Calculated properties

| compound | space group | system | theory | remark | result | lab value |
|---|---|---|---|---|---|---|
| Cmcm SrSn(010) on I4/mmm Li2CN2(101) | - | - | r²SCAN+rVV10 with HSE06 band edges | this method failed a lab check: a barrier's change between two metals on one substrate | electron barrier height 0.571 eV; hole barrier height 4.35 eV | - |
| Li5Hf2F13 (lithium hafnium fluoride) | C2/m | - | r2SCAN meta-GGA | - | heat of formation -3.59 eV atom⁻¹ | - |
| Ca2Bi10O17 (calcium bismuth oxide) | P1 | - | r²SCAN and r²SCAN+rVV10 | signs depend on the cell's orientation | Pockels coefficient r33 0.63 pm/V; Pockels coefficient r21 0.62 pm/V; Pockels coefficient r13 0.61 pm/V; Pockels coefficient r41 0.58 pm/V; Pockels coefficient r23 0.58 pm/V; Pockels coefficient r12 0.56 pm/V | - |
| Ce-Ni-Al compound CeNiAl4 | Cmcm | - | r2SCAN meta-GGA | - | electric field gradient V_zz at Ni 1.31 ×10²¹ V/m²; η_Q(Ni) 0.87; size of the Ni NMR quadrupolar coupling C_Q 5.12 MHz; highest zero-field quadrupole resonance frequency of the Ni nuclei 2.86 MHz | - |
| Fr2PtSe2 (francium platinum selenide) | Immm | - | r²SCAN+rVV10 shifted to the HSE06 gap | - | theoretical onset–gap separation (E_onset − E_gap) 0.62 eV; optical absorption edge at 10 μm⁻¹ (direct transitions only) 3.11 eV; absorption coefficient at 589 nm from direct transitions 0.00 per μm; theoretical maximum power conversion efficiency of a 0.5 μm thick solar cell from direct absorption 9.1 % | - |
| C19H10BrCl3O | P-1 | - | HSE06 hybrid DFT | - | theoretical energy band gap 2.99 eV | - |
| InS (indium monosulfide) | Fm-3m | - | r2SCAN meta-GGA | - | V/N 22.4 Å3/atom | InS (Pnnm): volume = 23.29 Å³/atom (diffraction) |
| TiSe5 (titanium selenide) | Cmcm | (010) surface plane | r²SCAN+rVV10 | - | E_vac − E_VBM 4.89 eV | - |